With r2SCAN, we obtain for Rb₃NaBe₂F₈ [P3̄m1, No. 164] a calculated density of 3.53 g/cc, an energy relative to competing phases of -4 meV per atom and a cohesive energy of 4.58 eV per atom.
Calculations on copper [Fm3̄m, No. 225] with PET-OMAD-S (machine-learned potential) yield a cell volume per atom of 11.3 Å3/atom. Measurements on Cu (Fm-3m) find a volume of 11.60 Å³/atom (diffraction).
Calculations on FeO(OH) [Fdd2] with r2SCAN yield a magnetic moment per atom of 0.00 μB per atom.
Calculations on MgCoGe [P4/nmm, No. 129] with r2SCAN yield a calculated density of 5.69 g/cc, a cohesive energy of 3.65 eV per atom and an electronic DOS g(EF) of 0.411 per eV per atom.